Computed values

## Nb₄Ta₂W [P1̄]
r2SCAN results
imaginary part of the dielectric constant due to interband transitions at 3 eV: 19
imaginary part of the dielectric constant due to interband transitions at 5 eV: 22

## Mg₃SeTe₂ [P3̄m1]
PBEsol results
bulk elastic modulus: 55 GPa

## Pd₂Pt₅Zr [I4/mmm]
r2SCAN results
principal EFG component Vzz at the Zr site: -1.66 ×10²¹ V/m²
η of the EFG at Zr: 0.00
Zr quadrupolar coupling constant CQ (absolute value): 7.08 MHz
max. NQR freq. (Zr): 2.12 MHz
principal EFG component Vzz at the Pd site: 1.19 ×10²¹ V/m²
η of the EFG at Pd: 0.00

## NbSi₆TaW [P2]
r2SCAN+SOC results
formation energy per atom: -0.40 eV/atom

## MnSc2S4 [Fd-3m]
r2SCAN results
phonon contribution to the Helmholtz free energy (T = 50 K): 41 meV per atom
phonon contribution to the Helmholtz free energy (T = 100 K): 38 meV per atom
phonon contribution to the Helmholtz free energy (T = 200 K): 25 meV per atom
phonon contribution to the Helmholtz free energy (T = 298 K): 1 meV per atom
phonon contribution to the Helmholtz free energy (T = 600 K): -112 meV per atom
phonon contribution to the Helmholtz free energy (T = 1000 K): -321 meV per atom

## LaNO₂Sc₂ [P3̄m1]
HSE06 results
theoretical bandgap energy: 0.00 eV

## CoSi₁₅Zr₄₈ [P1]
LDA results
bulk elastic modulus: 127 GPa

## L12 CrPt₃, (001) in-plane biaxial strain of +1.5%, no out-of-plane cell relaxation
PBEsol results
density of states N(E) averaged over approximately EF ± 0.2 eV: 1.250 states/eV per atom
degree of spin polarisation around EF: 57.87 %
maximum atom-resolved spin moment: 2.744 Bohr magnetons
total energy per atom referenced to zero strain: 11.54 meV per atom
direction-averaged in-plane stress σip (positive for tension): 8.094 GPa
expt.: unstrained CrPt3 (Pm-3m): ordered moment = 2.88 μB (for Cr, polarized neutron diffraction)

## Cl₆GeNa₂Sn [R3], uniaxial strain ∥ [11̄00]: -1%
PET-OMat-S (machine-learned potential) results
volume: 31.2 Å³/atom

## B₅₃NaY₂₇ [P6̄m2], spin-paired calculation
r2SCAN results
ρ_calc: 4.98 g/cc
cohesion energy: 6.00 eV/atom
D(EF): 0.297 per eV per atom

## monoclinic ZrO2 [P21/c], Cl on O's site next to Mg on Zr's site
HSE06 results
remark: the host may rearrange around Cl_O–Mg_Zr(+1)
magnetic moment (q = +1): 0 Bohr magnetons

## Fd-3m TiW(110) [bcc (110)] on P21/m Bi2In4S9(001)
r2SCAN+rVV10 results
remark: this method failed a lab check: work of separation
ideal work of separation: 3.26 J m⁻²